The measured electron affinity of yttrium is 30 kJ/mol. Radon has no positive electron affinity: its atomic anion is unbound. The element bromine has an electron affinity of 325 kJ/mol. The electron affinity of chromium is 65 kJ/mol.